DFT results

CaGaGeH (space group P3m1); DFT-PBEsol; a-axis lattice constant 4.102 Å; unit cell dimension c 4.659 Å; density 4.486 g cm⁻³; average distance from each atom to its closest neighbor 2.078 Å; vs measured: a = 4.151, c = 4.8 Å (diffraction)